Computed values

At the SCAN level, KLiNb2O6 (space group R3m) (+0.8% biaxial strain in the (0001) plane) shows an energy relative to the unstrained cell of 0.864 meV/atom and a mean in-plane stress, positive in tension of 1.268 GPa.
At the SCAN level, NaAsCO (space group R3m) shows a mean electron mass of 0.64 electron masses.
At the DD-r2SCANH with spin-orbit coupling level, hexagonal BiF6Y (space group P-6) shows a calculated band gap of 7.56 eV.
At the r2SCAN level, CaWO4 (space group I41/amd) shows a shear modulus of 29 GPa and a Young's modulus of 78 GPa. When CaWO4 (I41/a) is measured, the Young's modulus is 96 GPa. When CaWO4 (tetragonal, I41/a) is measured, the shear modulus is 37.18 GPa (295 K, Hill average of single-crystal elastic constants).
At the r2SCAN level, the Nb_{Hf} defect (site 2 of 2) in orthorhombic HfO4W (space group Pmmm) (1 in every 6 substituted) (remark: doubtful: the cells may differ in a second way, such as a distortion that only some of them made, so their differences needn't come from the stated change) shows a lattice constant a of 3.024 Å, a lattice constant b of 6.857 Å, a lattice constant c of 6.865 Å, a mean distance from the doped site to its 6 nearest neighbours of 1.982 Å and a change in volume per atom of -0.327 %.
At the r2SCAN+rVV10 level, CrI3 (space group C2/m) (remark: the magnetic order is undecided) shows a largest atomic moment of 3.06 μB, a magnetisation of 0.26 T and a lead of parallel spins over the best other order of 0.0 meV per magnetic atom. Experimentally, CrI3 (R-3) has an ordered moment of 3 μB (for Cr, 4 K, neutron powder diffraction). Experimentally, CrI3 (phase not stated) has a saturation magnetisation of 0.269 T.
At the PBE level, NdRhSn (space group P-62m) shows an energy of formation of -0.83 eV per atom.
At the r2SCAN+rVV10 level, hexagonal antiperovskite Ba3BiN shows a static permittivity of 32.0.
According to r2SCAN+rVV10, monoclinic Br5LaSr (space group P2_1/m) has a density of 4.39 g/cm³, an energy above competing phases of 82 meV/atom and a cohesive energy of 4.21 eV/atom.
At the PET-OMat-S+D3(BJ) (machine-learned potential) level, 1T-S2Sn (pressure: 1.5 GPa) shows a lowest optical phonon at the zone centre (negative if imaginary) of 206.4 cm⁻¹.
According to r2SCAN, KV2H5 (space group C2/m) has a largest atomic moment of 1.62 μB, a magnetisation of 0.00 T and a lead of parallel spins over the best other order of -315 meV per magnetic atom.
According to r2SCAN, hexagonal B2EuH2O3 (space group P6_3cm) has a density of 5.16 g/cm³, an energy above competing phases of 13 meV/atom and a cohesive energy of 5.49 eV/atom.